Cr2B in I4/mcm, +1% uniaxial strain along [001]
functional: PBEsol+DMFT
coefficient of the T-linear term in the electronic heat capacity: 7.722 mJ/(mol K²)
experiment: Cr2B (Fddd): Sommerfeld coefficient = 11.1 mJ/(mol K²) (from 2 to 10 K, from the heat capacity, on a polycrystal)

Sc3MgC in Pm-3m
functional: PET-OMAD-S (machine-learned potential)
lowest q = 0 optical phonon frequency ν_opt (minus sign if imaginary): 181.5 1/cm
average linear thermal expansion coefficient at room temperature: 8.980 ppm/K
Grüneisen γ(300 K): 1.170
CP(T = 300 K): 111.45 J/(mol K)
S_298.15: 126.20 J/(mol K)